Calculated properties

Crystal  Symmetry  System  Theory  Remark  Result  expt.
silver selenide  Pnma, No. 62  -  r²SCAN  -  formation energy -0.12 eV per atom  Ag2Se (P212121): formation enthalpy = -42.8 kJ/mol (at 298 K, by solid-state galvanic cell measurements)
BaSn₃S₄  Pm, No. 6  (110) surface plane  r²SCAN  -  surface energy 0.34 J/m2  -
KFe2PdBr8  Cm  -  HSE  -  calculated smallest direct gap 1.42 eV  -
MgTaZn₆  Fm3̄m, No. 225  (111) surface plane  r²SCAN  -  surface energy 1.40 J/m2  -
GaHfTe  P4/nmm, No. 129  -  r²SCAN  -  volume per atom 21.4 Å³ per atom  -
ordered Ga₀.₂₅Al₀.₇₅N  Amm2, No. 38  biaxially strained by -1.5% in the (001) plane  r²SCAN  without LO-TO splitting  top zone-centre optical mode 754 cm-1  -
zincblende zinc telluride  -  -  HSE06+D3  -  formation energy -0.53 eV per atom  formation enthalpy = -28.1 kcal/mol, or -0.609 eV/atom (298 K)
BaZnOS  Cmcm  holes  HSE06 + spin-orbit coupling  -  thermopower at 600 K for a doping level of 1e+18 cm⁻³ 583 μV/K; thermopower at 600 K for a doping level of 1e+19 cm⁻³ 386 μV/K; thermopower at 600 K for a doping level of 1e+20 cm⁻³ 198 μV/K; thermopower at 600 K for a doping level of 1e+21 cm⁻³ 74 μV/K  -
CaTi₂SnO₆  Amm2, No. 38  -  r²SCAN  -  powder SHG coefficient 22.6 pm/V; largest nonlinear optical coefficient d with fundamental and second harmonic polarised in the same direction 27.2 pm/V; nonlinear optical Miller delta δ_M 0.336 pm/V  -
TiV₆Mo₅  Cmmm, No. 65  -  r²SCAN  -  DOS(E_F) 0.89 per eV per atom  -
Fm-3m TaC(100) on Im-3m W(100), fit 3  -  -  r2SCAN+rVV10  -  W_sep 3.96 J/m2; shortest nearest-neighbour distance across the interface 2.20 angstrom; Φ(TaC) − Φ(W) -0.746 eV  -
TiRu₇O₁₆  Immm, No. 71  -  r²SCAN  -  average vibrational frequency of the titanium atoms 224 cm-1; average vibrational frequency of the ruthenium atoms 244 cm-1; average vibrational frequency of the oxygen atoms 467 cm-1  -
La3Ce2ThP6  C2/m  -  HSE  -  calculated band gap 0.00 eV  -
HfFe2P2  P-3m1  -  r²SCAN  -  imaginary dielectric function ε_2 (interband only) at 0.5 eV 52; imaginary dielectric function ε_2 (interband only) at 0.75 eV 39; imaginary dielectric function ε_2 (interband only) at 1 eV 30; imaginary dielectric function ε_2 (interband only) at 1.25 eV 26; imaginary dielectric function ε_2 (interband only) at 1.5 eV 26; imaginary dielectric function ε_2 (interband only) at 2 eV 15  -
PdCuSn2  P21/m  -  r²SCAN  -  total DOS at the Fermi energy calculated with SOC 0.32 per eV per atom  -
ZrAgAl  P-62m  -  HSE  -  D(E) averaged from about 0.2 eV below to about 0.2 eV above E_F 0.241 states/eV per atom; G_VRH 62.62 GPa; VRH Young's modulus 159.9 GPa; elastic constant C11 193.5 GPa; elastic constant C12 77.08 GPa; elastic constant C13 88.21 GPa  -